{"formula": "MgCuAl2", "sg": "Cmcm", "xc": "r2SCAN meta-GGA", "shear modulus [GPa]": 53.0, "Young's modulus [GPa]": 132, "Poisson ratio": 0.25, "density [g/cm³]": 3.63, "hydrostatic bulk modulus [GPa]": 87.2, "universal anisotropy index": 0.40}
{"formula": "ZnAsP", "sg": "I2_12_12_1", "xc": "AM05", "volume [Å³/atom]": 19}
{"formula": "wolframite-type magnesium molybdate", "sg": "P2/c", "xc": "r2SCAN meta-GGA", "formation energy [eV/atom]": -2.5, "observed": "MgMoO4 (C2/m): formation enthalpy -1400 kJ/mol (298 K, Kubaschewski's thermochemical tables)"}
{"formula": "BaHfAs2 (barium hafnium arsenide)", "sg": "R-3m", "xc": "DFT (PBEsol)", "formation energy [eV/atom]": -1.1}
{"formula": "rock-salt LaSe", "sg": "Fm-3m", "case": "(110) surface, ending in LaSe over LaSe", "xc": "r2SCAN+rVV10", "work function [eV]": 2.4}
{"formula": "Ruddlesden-Popper Fe2Sr3O6", "sg": "I4/mmm", "xc": "DFT (PBEsol)", "remark": "not the ground state", "formation energy [eV/atom]": -2.2, "observed": "formation enthalpy -2.699 eV/atom (298 K)"}
{"formula": "HgNa2GeO4", "sg": "Pc", "xc": "DD-RSH-CAM with spin-orbit coupling", "computed excess of the least direct gap over the band gap by DD-RSH-CAM [eV]": 0.11}
{"formula": "Cd2HgZnS4 (cadmium mercury zinc sulfide)", "sg": "Pm", "xc": "r2SCAN meta-GGA", "lattice constant a [Å]": 6.678, "lattice constant b [Å]": 4.058, "lattice constant c [Å]": 7.072}
{"formula": "Ca6GaN5 (calcium gallium nitride)", "sg": "P6_3/mcm", "xc": "r2SCAN meta-GGA", "elastic constant (C11) [GPa]": 155, "elastic constant (C12) [GPa]": 56.7, "elastic constant (C13) [GPa]": 29.6, "elastic constant (C33) [GPa]": 166, "elastic constant (C44) [GPa]": 16.1}
{"formula": "defect chalcopyrite CdAl2S4", "sg": "I-4", "xc": "r2SCAN meta-GGA", "largest longitudinal e [C/m²]": 0.31, "largest longitudinal d [pC/N]": 4.9, "largest shear d [pC/N]": 10.2, "size of hydrostatic d [pC/N]": 0.0, "largest longitudinal g [mV m/N]": 70.9, "largest thickness coupling k2 [%]": 1.6}
{"formula": "monoclinic barium bismuthate", "sg": "C2/m", "xc": "DFT (PBEsol)", "shortest distance from Bi to another atom [Å]": 2.138}
{"formula": "amorphous Sn66Ga34 oxide", "xc": "r2SCAN meta-GGA", "remark": "a learned potential made the glass", "static dielectric constant": 13.535}